{"compound": "hcp Ag", "space_group": "P63/mmc", "method": "hybrid DFT (HSE06)", "mean atomic volume [Å3/atom]": 17.7, "expt.": "volume 17.81 Å³/atom (diffraction)"}
{"compound": "Au2TiIn", "space_group": "Fm-3m", "method": "DFT (r2SCAN)", "mean atomic volume [Å3/atom]": 18.1, "expt.": "volume 17.38 Å³/atom (diffraction)"}